Calculations on wolframite-type scandium tantalate (ScTaO4) with PET-OMAD-S (machine-learned potential) yield a mean linear thermal expansion coefficient at 300 K of 4.089 10⁻⁶/K, a mean Grüneisen parameter at 300 K of 0.790, a heat capacity at constant pressure at 300 K of 113.58 J/(mol K) and an entropy at 298.15 K of 108.72 J/(mol K). With PET-OMAD-S (machine-learned potential), we obtain for Ag3Sn (space group Pm-3m) a mean linear thermal expansion coefficient at 300 K of 17.87 10⁻⁶/K, a mean Grüneisen parameter at 300 K of 2.619, a heat capacity at constant pressure at 300 K of 101.96 J/(mol K) and an entropy at 298.15 K of 187.04 J/(mol K). As measured, Ag3Sn (Pmmn) has a linear thermal expansion coefficient of 22.2 10⁻⁶/K (289 to 509 K) and a standard entropy of 187.5 J/(mol K) (298.15 K, solid-state EMF at 327-427 K). With r²SCAN, we obtain for tetragonal HfInN₂ (space group P4/mmm, No. 123) a mean linear thermal expansion coefficient at 300 K of 9.626 10⁻⁶/K, a mean Grüneisen parameter at 300 K of 2.097, a heat capacity at constant pressure at 300 K of 86.68 J/(mol K) and an entropy at 298.15 K of 99.92 J/(mol K). With r²SCAN, we obtain for monoclinic ordered Mg₀.₅Cd₀.₅Se (space group Cm, No. 8) a mean linear thermal expansion coefficient at 300 K of 4.169 10⁻⁶/K, a mean Grüneisen parameter at 300 K of 0.449, a heat capacity at constant pressure at 300 K of 47.10 J/(mol K) and an entropy at 298.15 K of 75.48 J/(mol K).